Experiment gives Nb (Im-3m) a shear modulus of 37.27 GPa (bcc), a Young's modulus of 103 GPa (bcc, 298 K), a Poisson's ratio of 0.38, a C11 of 247 GPa (single crystal, 300 K) and a C12 of 134 GPa. Calculations on cubic Nb [Im-3m] with PBEsol yield an isotropic modulus of rigidity of 28.1 GPa, a Young's modulus (isotropic average) of 80.2 GPa, a Poisson's ratio (polycrystalline average) of 0.427, an elastic tensor component C11 of 265 GPa, an elastic tensor component C12 of 143 GPa and an elastic tensor component C13 of 143 GPa.
Measurements on CaSnO3 (Pnma) find a shear modulus of 88 GPa (powder, ultrasonic interferometry). Calculations on orthorhombic CaSnO3 [Pnma] with r2SCANh yield an isotropic modulus of rigidity of 92.5 GPa, a Young's modulus (isotropic average) of 236 GPa, a Poisson's ratio (polycrystalline average) of 0.273, an elastic tensor component C11 of 314 GPa, an elastic tensor component C12 of 106 GPa and an elastic tensor component C13 of 126 GPa.
In the lab, AgI (P63mc) shows a shear modulus of 4.4 GPa (β), a Young's modulus of 12 GPa (β), a Poisson's ratio of 0.4 (β), a C11 of 29.3 GPa (β, single crystal, 298 K, constant electric field), a C12 of 21.3 GPa (295 K) and a C13 of 19.6 GPa (β, single crystal, 298 K, constant electric field). Calculations on β-AgI with AM05 yield an isotropic modulus of rigidity of 7.28 GPa, a Young's modulus (isotropic average) of 20.2 GPa, a Poisson's ratio (polycrystalline average) of 0.387, an elastic tensor component C11 of 40.1 GPa, an elastic tensor component C12 of 26.1 GPa and an elastic tensor component C13 of 22.6 GPa.
In the lab, RbCaF3 (Pm-3m) shows a shear modulus of 27.28 GPa (perovskite, 298 K, Hill average of measured single-crystal constants, ultrasonic pulse) and a Poisson's ratio of 0.27 (cubic perovskite, 298 K, Hill average of measured single-crystal elastic constants, ultrasonic pulse). With vdW-DF2, we obtain for cubic perovskite RbCaF3 an isotropic modulus of rigidity of 27.9 GPa, a Young's modulus (isotropic average) of 70.7 GPa, a Poisson's ratio (polycrystalline average) of 0.268, an elastic tensor component C11 of 109 GPa, an elastic tensor component C12 of 21.8 GPa and an elastic tensor component C13 of 21.8 GPa.
Measurements on Ta4AlC3 (P63/mmc) find a shear modulus of 132 GPa (β, 413 MAX phase), a Young's modulus of 324 GPa (β, 413 MAX phase) and a Poisson's ratio of 0.23 (β). Calculations on Ta4AlC3 MAX phase with r2SCANh yield an isotropic modulus of rigidity of 162 GPa, a Young's modulus (isotropic average) of 401 GPa, a Poisson's ratio (polycrystalline average) of 0.237, an elastic tensor component C11 of 472 GPa, an elastic tensor component C12 of 165 GPa and an elastic tensor component C13 of 158 GPa.
In the lab, Au (Fm-3m) shows a shear modulus of 27 GPa (fcc), a Young's modulus of 78.5 GPa (fcc, hard-drawn metal), a Poisson's ratio of 0.42 (fcc, as drawn), a C11 of 186 GPa (fcc) and a C12 of 163.8 GPa (single crystal). With LAK, we obtain for fcc Au an isotropic modulus of rigidity of 11.9 GPa, a Young's modulus (isotropic average) of 34.4 GPa, a Poisson's ratio (polycrystalline average) of 0.441, an elastic tensor component C11 of 108 GPa, an elastic tensor component C12 of 92.7 GPa and an elastic tensor component C13 of 92.7 GPa.